PET-MAD, harmonic (on a structure that the potential relaxed and DFT didn't) gives Cs4Ag3InTe4Cl2 (space group C222, #21) a ratio of the lowest phonon gap's upper edge to its lower (1 if there is no gap) by a learned potential of 1.07, a zero-point energy by a learned potential of 13.0 meV per atom, a vibrational entropy at 298 K by a learned potential of 794 J/(mol K) and a harmonic heat capacity at 298 K by a learned potential of 344 J/(mol K).
r²SCAN with the coupling to phonons gives YB2C2 (space group P4/mbm, #127) a Sommerfeld coefficient γ in r2SCAN of 3.17 mJ/(mol K²). In experiments on it, the Sommerfeld coefficient is 3.15 mJ/(mol K²) (below 1.6 K, by heat capacity, on a textured polycrystal).
PBEsol predicts that InN has a lowest optical phonon at the zone centre (negative if imaginary) of 83.73 cm⁻¹, a mean linear thermal expansion coefficient at 300 K of 3.826 10⁻⁶/K, a thermal expansion coefficient across the c axis at 300 K of 3.915 10⁻⁶/K, a thermal expansion coefficient along the c axis at 300 K of 3.650 10⁻⁶/K, a mean Grüneisen parameter at 300 K of 0.737 and a heat capacity at constant pressure at 300 K of 39.32 J/(mol K). When InN (P63mc) is measured, the linear thermal expansion coefficient is 3.83 10⁻⁶/K, the linear thermal expansion coefficient is 3.75 10⁻⁶/K (wurtzite, in the basal plane, 260 K), the linear thermal expansion coefficient is 2.9 10⁻⁶/K (wurtzite, along c, 300 K) and the heat capacity is 41.8 J/(mol K) (wurtzite, 300 K).
PBEsol, quasi-harmonic to first order, at constant pressure gives Ho2O2(CN2) (space group P-3m1) a heat capacity at constant pressure at 300 K by PBEsol of 128.8 J/(mol K).
PBEsol predicts that hcp Lu has a lowest optical phonon at the zone centre (negative if imaginary) of 73.09 cm⁻¹, a mean linear thermal expansion coefficient at 300 K of 8.667 10⁻⁶/K, a thermal expansion coefficient across the c axis at 300 K of 5.660 10⁻⁶/K, a thermal expansion coefficient along the c axis at 300 K of 14.68 10⁻⁶/K, a mean Grüneisen parameter at 300 K of 0.854 and a heat capacity at constant pressure at 300 K of 25.85 J/(mol K). Experimentally, it has a linear thermal expansion coefficient of 9.9 10⁻⁶/K (hexagonal), a linear thermal expansion coefficient of 4.8 10⁻⁶/K (in the basal plane, 295 K, CRC Handbook rare-earth table), a linear thermal expansion coefficient of 20 10⁻⁶/K (along c, 293 K), a Grüneisen parameter of 1.15 (hcp) and a heat capacity of 26.86 J/(mol K) (298.15 K).
r²SCAN+rVV10, harmonic gives Ba2PdTe (space group R-3m, #166) a ratio of the lowest phonon gap's upper edge to its lower (1 if there is no gap) by r2SCAN of 1, a zero-point energy by r2SCAN of 13.8 meV per atom and a vibrational entropy at 298 K by r2SCAN of 209.6 J/(mol K).
PBEsol predicts that antifluorite Li2S (space group Fm-3m) has a mean linear thermal expansion coefficient at 300 K of 21.65 10⁻⁶/K, a mean Grüneisen parameter at 300 K of 1.209, a heat capacity at constant pressure at 300 K of 63.78 J/(mol K) and an entropy at 298.15 K of 58.83 J/(mol K). In the lab, it shows a standard entropy of 63 J/(mol K) (cubic).
PBEsol, harmonic, at constant volume predicts that GdAg4In (space group F-43m, #216) has a harmonic heat capacity at 298 K by PBEsol of 145.8 J/(mol K).
r²SCAN, harmonic gives hydrophilite (CaCl2) a vibrational entropy at 298 K by r2SCAN of 108.9 J/(mol K), a lowest phonon among the waves that double the cell (negative if imaginary) by r2SCAN of 44 cm⁻¹, a highest phonon at Γ without the LO shift by r2SCAN of 250 cm⁻¹, a mean phonon frequency by r2SCAN of 156 cm⁻¹, a zero-point energy by r2SCAN of 29.0 meV per atom and a most imaginary phonon (negative, or 0 if there is none) by r2SCAN of 0 cm⁻¹. Measurements on it find a standard entropy of 105 J/(mol K) (298 K).
PET-MAD, harmonic, at constant volume, on a structure that the potential relaxed and DFT didn't gives RbLuO2 (space group R-3m, #166) (element: Lu) a harmonic heat capacity at 298 K by a learned potential of 87.6 J/(mol K).
PET-OMAD-S (machine-learned potential) gives NaSnP (space group P6_3mc, #186) an entropy at 298.15 K of 111.30 J/(mol K).
PBEsol with the coupling to phonons predicts that YOs2 (space group Fd-3m) has a Sommerfeld coefficient γ of 17.80 mJ/(mol K²). In the lab, YOs2 (P63/mmc) shows a Sommerfeld coefficient of 11.1 mJ/(mol K²) (from the heat capacity, on a polycrystal).
r²SCAN, quasi-harmonic to first order, at constant pressure, with the electrons' part, if any gives BaNi2P4 (space group Immm, #71) a heat capacity at constant pressure at 300 K by r2SCAN of 157.5 J/(mol K).
PBEsol gives ScAg2Al (space group Fm-3m) a lowest optical phonon at the zone centre (negative if imaginary) of 98.64 cm⁻¹, a mean linear thermal expansion coefficient at 300 K of 14.70 10⁻⁶/K, a mean Grüneisen parameter at 300 K of 2.057, a heat capacity at constant pressure at 300 K of 98.24 J/(mol K) and an entropy at 298.15 K of 150.04 J/(mol K).
a learned potential, harmonic, at constant volume, on a structure that the potential relaxed and DFT didn't predicts that Sr2AuAs (space group Fm-3m, #225) (element: Sr) has a harmonic heat capacity at 298 K by a learned potential of 97.6 J/(mol K).
PBEsol, harmonic gives AlB2-type TbB2 a vibrational entropy at 298 K by PBEsol of 54.0 J/(mol K), a lowest phonon among the waves that double the cell (negative if imaginary) by PBEsol of 109 cm⁻¹, a highest phonon at Γ without the LO shift by PBEsol of 597 cm⁻¹, a mean phonon frequency by PBEsol of 384 cm⁻¹, a zero-point energy by PBEsol of 71.4 meV per atom and a ratio of the lowest phonon gap's upper edge to its lower (1 if there is no gap) by PBEsol of 1.85.